half-Heusler ScAuSn by DFT-PBEsol => volume 22.0 Å³/atom; vs measured: volume 22.04 Å³/atom (diffraction)
Mg$_{4}$Au$_{5}$Bi in P4/mmm by DFT-r2SCAN => volume 18.9 Å³/atom
ScSeCl in Pmmn by r²SCAN+D4 => volume 24.9 Å³/atom
K3InP2 in Ibam by r²SCAN+rVV10 => volume 30.8 Å³/atom
TaCo$_{6}$Ni in P4/mmm by DFT-r2SCAN => volume 11.4 Å³/atom
RuPtCuAl$_{6}$ in P4mm by DFT-r2SCAN => volume 16.8 Å³/atom
NiAs-type SnCu, -1% biaxial strain in the (0001) plane by HISS => volume 18.4 Å³/atom; vs measured: unstrained SnCu (P63/mmc): volume 19.33 Å³/atom (diffraction)
Ir by PET-MAD-S 1.6 (machine-learned potential) => volume 14.3 Å³/atom; vs measured: volume 14.15 Å³/atom (diffraction)
B1 MgSe by DFT-PBEsol => volume 20.2 Å³/atom
NiAs$_{2}$ in C2/c by LAK => volume 19.0 Å³/atom; vs measured: NiAs2 (Pnnm): volume 16.29 Å³/atom (diffraction)
LaZr$_{2}$Ir$_{2}$ in I4/mmm by DFT-r2SCAN => volume 22.8 Å³/atom
Ba2Ta7.5Nb7.5O32 in R-3, random alloy by DFT-r2SCAN => volume 12.8 Å³/atom
ZnHgAs$_{2}$P$_{2}$ in P222$_{1}$, 2 + 2 superlattice by DFT-r2SCAN => volume 22.1 Å³/atom
KNaCe2Se4 in P2/m by r²SCAN+rVV10 => volume 29.5 Å³/atom
TiNbN$_{2}$ in R-3m by MACE-MPA-0 (machine-learned potential) => volume 10.2 Å³/atom
Cu2ZnGeS4 in Ama2, -1.5% biaxial strain in the (100) plane by DFT-PBEsol => volume 18.3 Å³/atom
YbPdSn in Pnma by DFT-r2SCAN => volume 22.0 Å³/atom
Na3Pr2SmSe6 in C2/m by r²SCAN+rVV10 => volume 26.9 Å³/atom
Cu$_{2}$GeSe$_{2}$Te in Imm2 by PET-OMAD-S (machine-learned potential) => volume 22.7 Å³/atom
Pb7S2SeTe4 in R3m by DFT-PBEsol => volume 30.3 Å³/atom
Li$_{5}$V$_{4}$O$_{12}$F in P2$_{1}$/c by r²SCAN+rVV10 => volume 10.2 Å³/atom
Ca2In4As3P in P3m1 by r²SCAN+rVV10 => volume 26.0 Å³/atom
Fe$_{2}$(SeO$_{4}$)$_{3}$ in P2$_{1}$/c by r²SCAN+U => volume 13.5 Å³/atom
BaCuN in C2/c by DFT-r2SCAN => volume 20.6 Å³/atom; vs measured: volume 20.67 Å³/atom (diffraction)